| Formula | Symmetry | Case | experiment | Theory | Remark | Result |
|---|---|---|---|---|---|---|
| Au3Mg9Ca | C2/m | - | - | r2SCAN meta-GGA | metallic, and in good metals electrons carry most of the heat | bulk over shear modulus 2.21; longitudinal sound speed 4.19 km/s; transverse sound speed 2.22 km/s; mean sound speed 2.48 km/s; Debye temperature 268 K; minimum lattice thermal conductivity 0.63 W/(m K) |
| LaBa | P4/nmm | - | - | r2SCAN meta-GGA | - | magnetisation 0.012 T; spin polarisation at Fermi level -36 % |
| KSrUBr6 | P-31c | - | - | r2SCAN+U | - | mean Bader basin volume (K) 23.5 Å³; mean Bader basin volume (Sr) 19.8 Å³; mean Bader basin volume (U) 22.9 Å³; mean Bader basin volume (Br) 46.4 Å³ |
| ordered Ba3PBr1.5Cl0.5 | C2/m | - | - | r2SCAN+rVV10 | - | calculated band gap 0.00 eV |
| (C16H17ONSe)(C16H17O2N) | P1 | - | - | G0W0 from r2SCAN (with r2SCAN's spin-orbit coupling added) | - | calculated least direct gap by G0W0 with spin-orbit coupling 4.74 eV; calculated excess of the least direct gap over the band gap by G0W0 with spin-orbit coupling 0.01 eV |
| Ca2C2O6 | C2/m | (11-1) surface | Ca2C2O6 (R-3c): surface energy = 0.23 J/m² (single crystal, solid-vapour) | r2SCAN meta-GGA | - | surface energy 0.32 J/m² |
| AlNb2C | R3m | on the lattice of Nb2GaC | - | r2SCAN meta-GGA | - | lowest optical phonon at the zone centre (negative if imaginary) 185.8 cm⁻¹ |
| ordered Ga2S2Te0.5Se0.5 | Imm2 | - | - | DFT-LDA | doubtful | hole mass (harmonic mean over directions) 0.534 m_e |
| ordered Hf0.75Zr0.25N | Pm-3m | - | - | r2SCAN meta-GGA | - | density of states within about 0.2 eV of the Fermi level 0.302 states/eV per atom |
| Zn10Ag2Y | Fmmm | - | - | r2SCAN meta-GGA | - | unscreened plasma energy of free electrons 5.79 eV; least unscreened plasma energy over polarisations 5.41 eV; lowest plasmon 11.55 eV; plasmonic quality −ε1/ε2 at 633 nm 0.48; sunlight absorbed by an opaque piece 28 %; daylight through a 10 nm film 21 % |
| K2PbSe2O8 | R-3m | - | - | r2SCAN meta-GGA | - | electron mass (in the ab plane) 0.46 m_e; electron mass (along c) 2.0 m_e |
| ordered In0.125Ga0.875As | F-43m | carbon incorporated on the arsenic sublattice (C(As)), site 16e at 0.13 0.13 0.13, in the growth that favours it most | - | r2SCAN with HSE06 band edges | - | formation energy with Fermi level in mid gap 1.69 eV |
| BiSb | R-3m | - | - | HSE06 hybrid DFT | - | calculated band gap 0.00 eV |
| K2NHS2O6 | C2/c | - | - | r2SCAN shifted to the HSE06 gap | - | refractive index at long wavelengths 1.56; electronic permittivity 2.45; refractive index at 589 nm 1.57; birefringence at long wavelengths 0.008; birefringence at 589 nm 0.008; Abbe number 79 |
| Sn3S4Se2 | - | neutral antisite sulfur on the selenium sublattice (S(Se)) in a sheet, 36-atom cell | - | optB86b-vdW | doubtful | electron affinity 5.27 eV |
| Pt5CoP | P4/mmm | - | - | r2SCAN meta-GGA | - | states at the Fermi level 0.43 per eV per atom |
| Mn2SSe2 | R-3m | - | - | r2SCAN-L | - | density of states within about 0.2 eV of the Fermi level 0.430 states/eV per atom; spin polarisation near the Fermi level 38.62 %; largest spin moment on one atom 3.777 μB |
| tetragonal Mo2N | - | - | Mo2N (fcc, Fm-3m): Young's modulus = 401 GPa (film, nanoindentation) | BEEF-vdW | - | isotropic shear modulus 90.8 GPa; isotropic Young's modulus 247 GPa; isotropic Poisson's ratio 0.359; elastic constant C11 533 GPa; elastic constant C12 129 GPa; elastic constant C13 233 GPa |
| USbTe | P4/nmm | - | saturation moment per atom = 0.64 μB (5 K, spontaneous moment from easy-axis magnetisation) | r2SCAN+rVV10 | the magnetic order is undecided | net magnetic moment 0.93 μB per atom |
| Sc4AsSe2S | P2/m | - | - | r2SCAN meta-GGA | - | absorption of a small sphere in water (400 to 700 nm) 20 μm²/μm³; absorption of a small sphere in water (700 to 1350 nm) 17 μm²/μm³ |
| AgGe13Si17P | Pm | - | - | r2SCAN meta-GGA | - | density 3.82 g/cm³ |
| Ta6C5 | P3112 | - | - | r2SCAN meta-GGA | - | electrons per atom (filled shells, Ta 5d) 3.8; electrons per atom (filled shells, C 2p) 3.3; band centre from the Fermi level (filled shells, C 2p) -5.29 eV |
| Si | Ia-3 | at 2 GPa | Si (Fd-3m) at ambient pressure: Grüneisen parameter = 0.466 (295 K, from compiled thermal expansion) | DFT (PBEsol) | doubtful: the k-mesh, or the interpolation on it, may be too coarse | mean Grüneisen parameter at 300 K -0.375 |
| Sr2SiS4 | P21/m | sulfur monovacancy (V(S)), site 4f at 0.01 0.5 0.74 | - | HSE06 hybrid DFT | further charges may be stable; By its imaginary polar vibration the perfect crystal would distort at 0 K, and these numbers are for the undistorted form | transition level above valence band (+2/0) 1.89 eV; transition level below conduction band (+2/0) 2.08 eV |
| IrI3 | C2/m | - | - | r2SCAN with spin–orbit coupling | - | valence spin splitting 0.00 meV; valence spin splitting coefficient α 0.00 eV Å; conduction spin splitting 0.00 meV; conduction spin splitting coefficient α 0.00 eV Å |
| CrCa3N4 | Pmn21 | - | - | r2SCAN shifted to the HSE06 gap | - | onset of direct absorption at 1 per μm 2.95 eV; calculated onset above band gap 0.13 eV; onset of direct absorption at 10 per μm 3.19 eV; direct absorption at 589 nm 0.00 per μm; efficiency of an ideal solar cell 0.5 μm thick by direct absorption 4.8 % |
| NaIO2F2 | Cmcm | - | - | r2SCAN meta-GGA | - | mean phonon frequency (Na) 184 cm-1; mean phonon frequency (I) 198 cm-1; mean phonon frequency (O) 425 cm-1; mean phonon frequency (F) 246 cm-1 |
| WInMnO6 | P42nm | - | - | r2SCAN+U and HSE06 | has imaginary modes | electronic permittivity 5.27; refractive index 2.30; birefringence 0.207; reflectance below the gap 0.155; electronic polarisability 14.6 Å³ per formula unit; highest polar longitudinal frequency 849 cm-1 |
| defect chalcopyrite Ga2HgS4 | - | on the r2SCAN structure | smallest direct gap = 2.84 eV (thiogallate, 300 K, optical) | LC-ωPBE | - | calculated least direct gap 7.51 eV |
| GaKGe2F8 | P-1 | - | - | HSE06 hybrid DFT | - | calculated band gap 5.29 eV |
| BiZn3Au4Ba2 | P-4m2 | - | - | r2SCAN meta-GGA | - | quadrupole coupling size (Bi) 303 MHz; highest NQR line (Bi) 50.5 MHz |
| ZnRh6Ni | C2/m | - | - | r2SCAN meta-GGA | - | formation energy -0.09 eV per atom |